{"formula": "amorphous In80Ga20 oxide", "xc": "r2SCAN+rVV10", "remark": "a learned potential made the glass; this method failed its lab check; its conductivities tend to be low", "Allen-Feldman thermal conductivity (100 K) [W/(m K)]": 0.450, "Allen-Feldman thermal conductivity (150 K) [W/(m K)]": 0.588, "Allen-Feldman thermal conductivity (200 K) [W/(m K)]": 0.683, "Allen-Feldman thermal conductivity (250 K) [W/(m K)]": 0.747, "Allen-Feldman thermal conductivity (400 K) [W/(m K)]": 0.844, "Allen-Feldman thermal conductivity (500 K) [W/(m K)]": 0.873}
{"formula": "orthorhombic MgRu2Al10", "sg": "Cmcm", "xc": "r²SCAN", "resistivity times mean free path along worst axis [×10⁻¹⁶ Ω m²]": 46.8}
{"formula": "KPrS2", "sg": "R-3m", "xc": "r2SCAN+rVV10", "quadrupole coupling size (S) [MHz]": 0.172, "highest NQR line (S) [MHz]": 0.086}
{"formula": "GeO2", "case": "Ni migration by the interstitial mechanism, α-quartz, charge +2, unpaired electrons: 2", "xc": "RPA+ on r2SCAN's orbitals", "remark": "this method missed its lab check", "migration barrier (along [0 0 1]) [eV]": 0.13}
{"formula": "CaLaAgSe3", "sg": "P21/m", "xc": "r2SCAN+rVV10", "electron mass (along b) [m_e]": 0.37, "electron mass (at 2° from a) [m_e]": 0.38, "electron mass (at 2° from the normal to the ab plane) [m_e]": 3.0}
{"formula": "Ag2VO2(PO4)", "sg": "C2/m", "xc": "r2SCAN + spin-orbit coupling", "remark": "The holes are so heavy that they may hop rather than move in bands, which the calculation assumes", "undoped Seebeck coefficient (best conducting, 900 K) [μV/K]": -891, "undoped Seebeck coefficient (second, 900 K) [μV/K]": 945, "undoped Seebeck coefficient (third, 900 K) [μV/K]": 414}
{"formula": "orthorhombic NaSn(HPO4)F", "sg": "Pnma", "xc": "r2SCAN+rVV10", "field gradient Vzz (F) [×10²¹ V/m²]": 8.14, "field gradient's asymmetry (F)": 0.05}
{"formula": "monoclinic Y2CoIr2Rh", "sg": "C2/m", "xc": "HSE06", "density of states within about 0.2 eV of the Fermi level [states/eV per atom]": 0.507}
{"formula": "ZnBeS2", "sg": "Cm", "case": "holes", "xc": "HSE06 + spin-orbit coupling", "highest power factor over relaxation time (with a coefficient of at least 100 microvolt per K, 300 K) [×10¹⁰ W/(m K² s)]": 6.1}
{"formula": "orthorhombic ordered Ba0.5Sr0.5Si", "sg": "Amm2", "xc": "r²SCAN", "resistivity at 300 K (a) [μΩ cm]": 28, "resistivity at 300 K (b) [μΩ cm]": 63, "resistivity at 300 K (c) [μΩ cm]": 160}
{"formula": "C6H11NS5", "sg": "P1", "xc": "HSE06+BSE", "binding energy of the lowest direct exciton [eV]": 2.171}
{"formula": "Fm-3m SrTe(100) on Fm-3m PbTe(100), fit 2", "xc": "r2SCAN+rVV10", "work of separation [J/m²]": 0.379, "shortest distance across [Å]": 3.30, "interface dipole [eV]": -0.347}
{"formula": "monoclinic La2Pt6As", "sg": "C2/m", "xc": "r²SCAN", "absorption of a small sphere in water (400 to 700 nm) [μm²/μm³]": 16, "absorption of a small sphere in water (700 to 1350 nm) [μm²/μm³]": 4.8}
{"formula": "Sr on 4H-SiC(000-1)", "xc": "r2SCAN with HSE06 band edges", "remark": "this method failed its lab check", "electron barrier [eV]": 2.84, "hole barrier [eV]": 0.29}
{"formula": "orthorhombic Sc6Cu5Zn", "sg": "Cmmm", "xc": "r²SCAN", "width of hyperbolic range [eV]": 0.00, "mean interband ε2 from 800 to 2500 nm": 22}
{"formula": "Fm-3m TiN(100) on P4/nmm NdOCl(001)", "xc": "r2SCAN+rVV10 with HSE06 band edges", "remark": "this method failed a lab check: a barrier's change between two metals on one substrate; 4f levels left out", "electron barrier [eV]": 0.780, "hole barrier [eV]": 5.16}
{"formula": "triclinic ordered Ta1.5Nb0.5O5", "sg": "P1", "xc": "evGW0@r2SCAN", "calculated band gap [eV]": 4.67}
{"formula": "NiSn4", "sg": "P4/mmm", "xc": "r²SCAN", "remark": "metallic, and in good metals electrons carry most of the heat", "bulk over shear modulus": 2.34, "longitudinal sound speed [km/s]": 3.80, "transverse sound speed [km/s]": 1.98, "mean sound speed [km/s]": 2.22, "Debye temperature [K]": 230, "minimum lattice thermal conductivity [W/(m K)]": 0.52}
{"formula": "interfacial S occupying the Si site in the C54-TiSi2(010)/Si(001) contact", "case": "1.35×10¹⁴ per cm²", "xc": "HSE06", "remark": "an idealized interface; the same calculation in r2SCAN failed its lab check", "electron barrier [eV]": 0.30, "hole barrier [eV]": 0.85}
{"formula": "orthorhombic ZrTa3Zn2", "sg": "Fmm2", "xc": "PBEsol", "lowest optical phonon at the zone centre (negative if imaginary) [cm⁻¹]": 60.44, "electron-phonon coupling constant λ": 0.918, "electrons' mean free path at 300 K [nm]": 2.068}
{"formula": "P-4m2 AlGaAs2(100) [zincblende (110)] on R-3 CaSnF6(01-12)", "xc": "r2SCAN+rVV10", "work of separation [J/m²]": 0.74, "shortest distance across [Å]": 1.85, "interface dipole [eV]": 0.99}
{"formula": "tetragonal PdAl2Se4", "sg": "P-42m", "xc": "PBEsol+DMFT", "largest lasting moment of a d shell in the paramagnet [μB]": 0.244, "largest instantaneous moment of a d shell [μB]": 0.899, "mass enhancement of the quasiparticles": 1.238}
{"formula": "orthorhombic V5Au", "sg": "Cmmm", "case": "neutral vanadium antisite on the gold site, 24-atom cell", "xc": "HSE12s", "density of states within about 0.4 eV of the Fermi level [states/eV per atom]": 0.772}
{"formula": "tetragonal Mg2NbIr5B2", "sg": "P4/mbm", "xc": "r²SCAN", "mean Bader basin volume (Mg) [Å³]": 5.2, "mean Bader basin volume (Nb) [Å³]": 11.7, "mean Bader basin volume (Ir) [Å³]": 20.1, "mean Bader basin volume (B) [Å³]": 6.5}
{"formula": "tetragonal Zr3Ir", "sg": "I-42m", "xc": "r²SCAN", "net spin moment (with spin-orbit coupling) [μB per formula unit]": 0.21}
{"formula": "La4In3Sn", "sg": "I4/mmm", "xc": "r²SCAN", "unscreened plasma energy of free electrons [eV]": 3.23, "lowest plasmon [eV]": 11.78, "plasmonic quality −ε1/ε2 at 633 nm": 0.38, "sunlight absorbed by an opaque piece [%]": 39, "daylight through a 10 nm film [%]": 26, "width of hyperbolic range [eV]": 0.00}
{"formula": "tetragonal SrCa2InN", "sg": "P4/mmm", "xc": "r2SCAN+rVV10", "field gradient Vzz (N) [×10²¹ V/m²]": 0.50, "field gradient's asymmetry (N)": 0.66, "quadrupole coupling size (N) [MHz]": 0.249, "highest NQR line (N) [MHz]": 0.228}
{"formula": "BaB2O4", "sg": "R-3c", "xc": "r²SCAN", "electronic permittivity": 2.62, "ionic permittivity": 4.32, "refractive index": 1.62, "birefringence": 0.119, "reflectance below the gap": 0.056, "electronic polarisability [Å³ per formula unit]": 8.35, "experimental value": "refractive index 1.658 (powder, at 589 nm, in the basal plane, grain immersion in white light), size of the birefringence 0.15 (α, single crystal, at 266 nm)"}
{"formula": "orthorhombic perovskite CaTiO3", "case": "titanium interstitial (Ti(i))", "xc": "DD-RSH-CAM", "remark": "By its imaginary polar vibration the perfect crystal would distort at 0 K, and these numbers are for the undistorted form", "transition level above valence band (+4/+3) [eV]": 4.00, "transition level below conduction band (+4/+3) [eV]": 0.94}
{"formula": "Ac2HfP2N6", "sg": "R-3m", "xc": "r²SCAN", "formation energy [eV/atom]": -1.46}
{"formula": "BaZr0.75Sn0.25O3/BaSn0.5Ti0.5O3 on BaSn0.5Ti0.5O3(001)", "xc": "a dielectric-dependent hybrid + spin-orbit coupling", "hole barrier from the first layer into the second [eV]": -0.339, "calculated first layer's gap [eV]": 5.942, "calculated second layer's gap [eV]": 4.799}
{"formula": "Sn2Ge3", "sg": "Imma", "xc": "r²SCAN", "volume [Å³/atom]": 27.6}